First-principles data

crystal, space group, case, functional, V/N [Å³/atom], experimental value
BP, Fm-3m, -, GFN1-xTB (tight binding), 11, BP (F-43m): volume = 11.68 Å³/atom (diffraction)
Sn2Cu, No. 164, -, rVV10, 23, -
ZrOSe, No. 62, -, r²SCAN, 18, -
BaSnF6, No. 148, -, r²SCAN, 15, -
marcasite FeS2, -, under 5 GPa, PBEsol, 13, FeS2 (Pnnm) at ambient pressure: volume = 13.61 Å³/atom (diffraction)
antifluorite Na2O, -, under 2.5 GPa, PET-OMAD-S (machine-learned potential), 14, Na2O (Fm-3m) at ambient pressure: volume = 14.25 Å³/atom (diffraction)
SrIn4, No. 139, -, PBEsol, 28, -
K2CdF4, No. 139, -, r²SCAN, 18, -
CdZn2Se2Te, No. 156, -, PET-OMAD-S (machine-learned potential), 26, -
Sr3MgCoO6, No. 63, -, r2SCAN+U, 14, -
B2PSb, No. 160, "biaxial ε∥ = +1%, (0001) plane", MACE-MPA-0+D3(BJ) (machine-learned potential), 15, -
LiAg3Te2, No. 7, -, r²SCAN, 23, -